Calculated properties

* Ca3Zn2Ga (space group P4/mmm): r²SCAN spectral width of the hyperbolic regime 0.00 eV, average interband ε₂ between 800 and 2500 nm 21
* Ir$_{2}$Rh (space group P$\bar{3}$m1, no. 164): r²SCAN interband part of Im ε(ω) at a photon energy of 3 eV 16, interband part of Im ε(ω) at a photon energy of 5 eV 4.5
* Hf$_{2}$Ge (space group I4/mcm, no. 140), +1% uniaxial deformation along [110]: HSE06 (remark: without LO-TO splitting) highest optical phonon frequency at Γ 251 cm⁻¹
* ZrN(100) (Fm$\bar{3}$m) grown on CoPt(001) (P4/mmm): r²SCAN+rVV10 interface separation energy 2.95 J m⁻², shortest nearest-neighbour distance across the interface 2.38 Å, Φ(film) − Φ(substrate) -3.00 eV
* V$_{2}$BaF$_{12}$ (space group C2, no. 5): r²SCAN+rVV10 and r²SCAN (remark: signs depend on the cell's orientation) piezoelectric stress coefficient e$_{14}$ 0.02 C m⁻², piezoelectric stress coefficient e$_{16}$ 0.01 C m⁻², piezoelectric stress coefficient e$_{21}$ 0.01 C m⁻², piezoelectric stress coefficient e$_{22}$ 0.03 C m⁻², piezoelectric stress coefficient e$_{23}$ 0.01 C m⁻², piezoelectric stress coefficient e$_{25}$ -0.03 C m⁻²
* melt-quenched amorphous Te-Sb-Ge-Si (17 at.% Sb, 11 at.% Ge and 6 at.% Si, balance Te): r²SCAN with HSE06's shift (remark: a learned potential made the glass; this method failed a lab check: Tauc gap, between like materials) calculated Tauc gap energy E$_{T}$ 0.733 eV
* CuRhFe$_{2}$ (space group P4/mmm, no. 123): r²SCAN unscreened free-electron (Drude) plasma energy 6.00 eV, −ε$_{1}$/ε$_{2}$ at 633 nm 0.40, solar absorptance at zero transmittance 35 %, luminous transmittance T$_{lum}$ for a 10 nm thin film 21 %, spectral width of the hyperbolic regime 0.00 eV, average interband ε₂ between 800 and 2500 nm 30
* Zr$_{4}$PdCa$_{23}$O$_{32}$ (space group Cmmm, no. 65): r²SCAN0 enthalpy of formation -3.2 eV/atom
* 1L-WSe$_{2}$ with an amorphous P$_{2}$O$_{5}$ overlayer: r²SCAN (remark: a learned potential made the glass; this method failed its lab check) density of the dielectric 1.923 g/cc, high-frequency dielectric constant of the insulator 1.993
* W$_{3}$Nb (space group Immm, no. 71): HSE06 volume 16 Å³ per atom
* melt-quenched amorphous Si$_{0.814}$N$_{0.186}$:H (30 at.% H, 2.088 g/cc): r²SCAN+rVV10 (remark: a learned potential made the glass; this method failed its lab check; its conductivities tend to be low) Allen–Feldman thermal conductivity κ$_{AF}$ at T = 600 K 0.609 W/m-K
* BaAu2SbAs (space group P21/m), (010) surface, ending in BaAu2SbAs over BaAu2SbAs: r²SCAN+rVV10 mean in-plane tensile surface stress 1.8 N/m
* PtPd$_{5}$La$_{2}$Si (space group Cm, no. 8): r²SCAN enthalpy of formation -1.0 eV/atom
* melt-quenched amorphous HfO$_{2}$, interstitial Br ($\mathrm{Br_{i}}$), mean across sites: HSE06 (remark: this method failed its lab check; a learned potential made the glass) transition level ε(+/0) measured from the VBM 2.45 eV, donor ionization energy (+/0) 3.16 eV, acceptor ionization energy (0/-) 1.46 eV, transition level ε(0/-) measured down from the CBM 4.16 eV, transition level ε(+/-) measured from the VBM 1.95 eV, transition level ε(+/-) measured down from the CBM 3.66 eV
* CaMg2Bi2 (space group P-3m1): r²SCAN lattice parameter along the a axis 4.746 Å, lattice parameter c 7.694 Å [experiment: a = 4.724, c = 7.651 Å (173 K, diffraction)]
* LaPdAlGa (space group C2/m), 2 + 2 superlattice: PBEsol enthalpy of formation -0.8 eV/atom
* Cu(100)/1L-antimonene: r²SCAN+rVV10 with HSE06 band edges (remark: this method failed a lab check: a barrier's change between two contacts, against spectra) Schottky barrier height for electrons 0.759 eV, Schottky barrier height for holes 0.710 eV
* TiAl(110) (P4/mmm) grown on Cu(100) (Fm$\bar{3}$m): r²SCAN+rVV10 interface separation energy 3.18 J m⁻², shortest nearest-neighbour distance across the interface 2.41 Å, Φ(film) − Φ(substrate) -0.37 eV
* OsLaNaO$_{6}$ (space group P312, no. 149): r²SCAN formation energy relative to the convex hull 62 meV per atom, cohesive energy E$_{c}$ 5.27 eV/atom, density ρ 5.80 g/cc, SOC-corrected formation energy -1.912 eV/atom
* TlAsO$_{2}$ (space group Cc, no. 9): r²SCAN+rVV10 formation energy relative to the convex hull 0.0 meV per atom, cohesive energy E$_{c}$ 3.95 eV/atom, density ρ 7.05 g/cc, SOC-corrected formation energy -1.131 eV/atom
* AlIrY$_{2}$ (space group P2$_{1}$/m, no. 11): r²SCAN compression modulus 78 GPa
* C$_{6}$H$_{16}$GaNO (space group P2$_{1}$, no. 4): r²SCAN+rVV10 electron effective mass at 3° from the a axis 1.0 m_0, m$_{e}$*[010] 1.1 m_0, electron effective mass at 3° from the normal to the ab plane 8.2 m_0
* K3NaZr2Te6 (space group C2/m): HSE06 calculated electronic band gap 1.5 eV
* HgInPd$_{10}$Se$_{2}$ (space group I4/mmm, no. 139), +2% (001) biaxial strain: PBEsol electronic density of states near the Fermi level (within about 0.4 eV) 0.377 states/eV per atom, E(ε) − E(0) 6.021 meV per atom, mean biaxial stress (tension positive) 3.175 GPa
* AlInCoRh (space group F$\bar{4}$3m, no. 216): MACE-MPA-0 (machine-learned potential) (remark: without LO-TO splitting) highest optical phonon frequency at Γ 253 cm⁻¹
* ScTeS (space group P-1), temperature: 600, bands: hse06, carriers: holes, doping: 19: AMSET without the carriers' screening of phonons (r²SCAN's bands fitted to HSE06's, with spin-orbit coupling) inverse hole lifetime due to polar phonons in the impurity-free crystal at 600 K 105.1 per ps, AMSET thermopower at 600 K for 10¹⁹ cm⁻³ hole doping 419 uV/K
* InAu$_{2}$LaSi (space group P4/nmm, no. 129): r²SCAN shear modulus G 42.8 GPa, Young's modulus 112 GPa, negative ratio of transverse to axial strain 0.31, density ρ 10.4 g/cc, bulk modulus B 99.8 GPa, elastic anisotropy (universal index) 0.57
* Sr$_{2}$BaO$_{3}$ (space group Immm, no. 71): r²SCAN shifted to the HSE06 gap direct absorption edge (α = 1 μm⁻¹) 4.28 eV, calculated E$_{onset}$ − E$_{g}$ 0.36 eV, direct absorption edge (α = 10 μm⁻¹) 5.14 eV, linear absorption coefficient (direct transitions, 589 nm) 0.00 per μm, ideal solar cell efficiency for a 0.5 μm thick absorber with direct absorption only 0.0 %
* SnAg$_{5}$ (space group R32, no. 155): PBEsol minimum optical phonon frequency ω$_{min}$ at the Γ point (imaginary modes negative) 69.88 cm⁻¹
* Rb2NpZrO6 (space group Fm-3m), 237Np Mössbauer spectrum: r²SCAN Np isomer shift δ (vs. NpAl$_{2}$) -60 mm/s, Np Mössbauer quadrupole coupling constant e²qQ 0.00 mm/s
* Ca$_{2}$SrBaSb$_{2}$O (space group I4mm, no. 107), calculated at 300 K: r²SCAN+rVV10 lattice component of thermal conductivity (κ$_{l}$) 4.0 W/m-K, monoisotopic lattice thermal conductivity 4.0 W/m-K, lattice thermal conductivity including grain-boundary scattering (100 nm grains) 2.6 W/m-K, thermal diffusivity of the lattice 2.9 mm²/s, C$_{V}$ 1.36 MJ/(m³ K), heat-capacity-weighted anharmonic linewidth-to-frequency ratio in percent 2.4
* chalcopyrite AgGaSe2 (space group I-42d), +2.4% uniaxial strain along [110], other dimensions held: GW (G₀W₀@HSE06) calculated electronic band gap 1.6 eV [experiment: unstrained AgGaSe2 (I-42d): band gap 1.7 eV (optical absorption edge)]